Computed values

- Ga2AlN3 in P3m1, +2% biaxial strain in the (0001) plane: B3LYP calculated lowest direct band-gap energy E_dir 3.854 eV [lab value: Ga2AlN3 (alloy, P63mc): band gap 4.09 eV (film, photoluminescence peak)]
- 3C-GaP, -1.2% biaxial strain in the (001) plane: GW (G0W0@PBE) calculated lowest direct band-gap energy E_dir 2.853 eV [lab value: unstrained GaP (F-43m): smallest direct gap 2.78 eV (E0 end point of the alloy series)]